DFT results

InGa2Al2P5 in Imm2, #44, -2.4% (010) biaxial strain; vdW-DF-cx; volume 21.1 Å³ per atom
PdTaNbS6 in Cm, #8; rev-vdW-DF2; volume 18.4 Å³ per atom
hexagonal close-packed lutetium, P = 2 GPa; PET-MAD-S 1.6 (machine-learned potential); volume 26.9 Å³ per atom [experimental value: Lu (P63/mmc) at ambient pressure: volume 29.69 Å³/atom (diffraction)]
LaOs2Al2B in P4/mmm, #123; r2SCAN; volume 16.9 Å³ per atom
Cs3Sn2Sb2Br in I4cm, #108; r2SCAN+rVV10; volume 44.4 Å³ per atom
Gd2MgSb4 in P-4m2, #115; r2SCAN+rVV10; volume 28.3 Å³ per atom
CaC2 in I4/mmm, at 5 GPa; PBE; volume 14.9 Å³ per atom [experimental value: CaC2 (P-1) at ambient pressure: volume 16.32 Å³/atom (diffraction)]
PtP2S6 in C2, #5; vdW-DF3-opt2; volume 20.5 Å³ per atom
cadmium dolomite (MgCd(CO3)2); r2SCAN; volume 10.3 Å³ per atom [experimental value: volume 10.30 Å³/atom (diffraction)]
Ta3TiC4 in P4/mmm, #123; PBE; volume 11.0 Å³ per atom
WC-type niobium mononitride; r2SCAN; volume 10.9 Å³ per atom [experimental value: volume 10.44 Å³/atom (diffraction)]
Li7B2 in P-6m2; r2SCAN; volume 16.5 Å³ per atom
WVN in R3m, #160; PBE; volume 11.5 Å³ per atom
AlSbO3 in Pcca, #54; r2SCAN+rVV10; volume 12.6 Å³ per atom
NaInSe2 in R-3m; r2SCAN+rVV10; volume 23.6 Å³ per atom [experimental value: volume 23.79 Å³/atom (diffraction)]
BaSrCuO2Br in R3m, #160, superlattice, 1/1 stacking; LDA; volume 22.7 Å³ per atom
samarium orthoferrite in R3c, #161; r2SCAN; volume 11.7 Å³ per atom [experimental value: SmFeO3 (Pnma): volume 11.63 Å³/atom (diffraction)]
rocksalt potassium bromide; PBEsol; volume 35.2 Å³ per atom [experimental value: volume 35.69 Å³/atom (diffraction)]
In2GaP2As in I-4m2, #119; PET-OMAD-S (machine-learned potential); volume 24.4 Å³ per atom
HgPt2I6 in P-1, #2; r2SCAN+rVV10; volume 34.9 Å³ per atom
TaN in P63/mmc; r2SCAN; volume 10.6 Å³ per atom [experimental value: TaN (P6/mmm): volume 11.28 Å³/atom (diffraction)]
W3Se2S4 in Cmcm; r2SCAN+rVV10; volume 19.0 Å³ per atom
ScTi6Ge in P-6m2, #187; r2SCAN; volume 17.3 Å³ per atom
Th(CN2)2 in I4/mmm, #139; r2SCAN+D4; volume 13.3 Å³ per atom